DFT results

| Compound | Space group | System | measured | Functional | Result |
|---|---|---|---|---|---|
| SrLu2O4 | Pnma | - | - | r2SCAN meta-GGA | E_hull 0.0 meV atom⁻¹; cohesive energy per atom 6.75 eV per atom; ρ 8.56 g/cm3 |
| Zr6FeAs2 | P-62m | - | - | r2SCAN meta-GGA | modulus of rigidity 60.8 GPa; Young's modulus E 156 GPa; ν 0.29; ρ 7.10 g/cm3; modulus of hydrostatic compression 120 GPa; Ranganathan–Ostoja-Starzewski anisotropy index 0.45 |
| Tl2AgCuBr5 | Cmc2_1 | - | - | r2SCAN+U+rVV10 | mean energy of the filled copper 3d states measured from the Fermi level -2.05 eV; per-atom electron population of the occupied Br(4p) states 5.4; mean energy of the filled bromine 4p states measured from the Fermi level -2.35 eV |
| C4H6I2N2Zn | Cmcm | 4 GPa | - | r2SCAN+D3(BJ) | electron effective mass 1.50 m₀ |
| Na3BaSr2BiAs2 | Amm2 | - | - | r2SCAN+rVV10 shifted to the HSE06 gap | calculated offset of the absorption onset above the band gap 0.34 eV; direct optical absorption onset E_onset at 10 μm⁻¹ 2.13 eV; absorption coefficient at 589 nm from direct transitions 9.6 per μm; ideal solar cell efficiency η (thickness L = 0.5 μm, direct absorption) 24.8 % |
| KNaPrTaO5 | P4/nmm | - | - | r2SCAN meta-GGA | V_zz at the K nucleus 1.77 ×10²¹ V/m²; electric field gradient asymmetry η at the potassium nucleus 0.00; modulus of the potassium nuclear quadrupole coupling e²Qq/h 2.59 MHz; max. NQR freq. (K) 1.29 MHz; V_zz at the Na nucleus 0.64 ×10²¹ V/m²; electric field gradient asymmetry η at the sodium nucleus 0.00 |
| Ba2SiO2S2 | P21/m | - | - | HSE06 hybrid DFT | formation enthalpy -2.4 eV per atom |
| YFeIrO6 | P-31c | - | - | r2SCAN+U | Ir–O nearest-neighbor distance 1.94 Å; Fe–O nearest-neighbor distance 2.05 Å; Y–O nearest-neighbor distance 2.23 Å |
| Ta3Ni2Pt3 | Immm | - | - | r2SCAN meta-GGA | incompressibility 257 GPa |
| Y11Ta5O28 | Pm | - | - | r2SCAN meta-GGA | m*_DOS (electrons) 5.8 m₀; conduction-band effective DOS at 300 K 3.5e+20 per cm³; spacing of the two lowest CBs 0.00 eV; effective mass (holes) 2.8 m₀; density of states effective mass of holes 3.6 m₀; hole effective density of states (Nv) at 300 K 1.7e+20 per cm³ |
| Ti3Rh2Pd | P4/mmm | - | - | DFT (PBEsol) | minimum optical phonon frequency ω_min at the Γ point (imaginary modes negative) 76.41 cm-1 |
| wurtzite-derived β-copper gallium oxide | - | - | band gap = 1.47 eV (powder, diffuse reflectance absorption edge) | LMBJ | calculated energy gap 0.5 eV |
| iron orthogermanate | Fd-3m | - | bulk modulus = 196 GPa | r2SCAN+U | incompressibility 186 GPa |
| ScIrCuSi2 | I-4m2 | - | - | r2SCAN meta-GGA | modulus of the copper nuclear quadrupole coupling e²Qq/h 17.9 MHz; max. NQR freq. (Cu) 8.95 MHz; V_zz at the Si nucleus 1.48 ×10²¹ V/m² |
| KTaBr3Cl3 | R3m | - | - | r2SCAN+SOC | energy separation of the spin-split valence bands 0.00 meV; conduction-electron spin splitting 0.00 meV |
| CaWO4 | I41/a | - | - | r2SCAN meta-GGA | thermal expansion contribution to the band gap temperature coefficient at 300 K 0.02 meV/K; band gap shift due to zero-point lattice expansion 5 meV; ΔE_g(300 K) from thermal expansion (incl. zero-point) 9 meV |